First-principles data

With MACE-MPA-0 (machine-learned potential), we obtain for VInF3 (space group Pm-3m) a volume of 15.8 Å3/atom.
Calculations on Sc4Te3Se3 (space group C2) with PBEsol yield a volume of 26.2 Å3/atom.
With r2SCAN, we obtain for ScTi2SnN (space group P4/mmm) a volume of 15.7 Å3/atom.
With B3LYP, we obtain for delta-TaN a volume of 10.9 Å3/atom. When TaN (P6/mmm) is measured, the volume is 11.31 Å³/atom (diffraction).
With PBEsol, we obtain for In2AsSb (space group Cm) a volume of 31.1 Å3/atom.
With r2SCAN-L, we obtain for Ga2SiSe (space group Aem2) a volume of 23.4 Å3/atom.
With r2SCAN, we obtain for Sr3Ir2Ga9 (space group Immm) a volume of 20.4 Å3/atom.
With r2SCAN, we obtain for WCoRu2 (space group Cmcm) a volume of 13.2 Å3/atom.
Calculations on Sc8As3PSe4 (space group R-3m) with r2SCAN yield a volume of 20.3 Å3/atom.
Calculations on CoMn2TiO6 (space group R3) with HSE06 yield a volume of 10.2 Å3/atom.
Calculations on La3ScAl8 (space group P3m1) with r2SCAN yield a volume of 21.4 Å3/atom.
With HSE06, we obtain for CaPdSi2Ge (space group I4mm) a volume of 18.3 Å3/atom.
With r2SCAN, we obtain for trigonal V6C5 a volume of 9.7 Å3/atom. In experiments on V6C5 (P3112), the volume is 9.79 Å³/atom (diffraction).
With HSE06, we obtain for WC-type WN a volume of 10.0 Å3/atom. Experimentally, WN (P-6m2) has a volume of 10.23 Å³/atom (diffraction).
With r2SCAN, we obtain for Bi2O3 (space group R-3c) a volume of 16.2 Å3/atom. As measured, Bi2O3 (P-421c) has a volume of 16.91 Å³/atom (diffraction).
With PBEsol, we obtain for MoCo2 (space group Immm) (+3% biaxial strain in the (001) plane) a volume of 12.2 Å3/atom.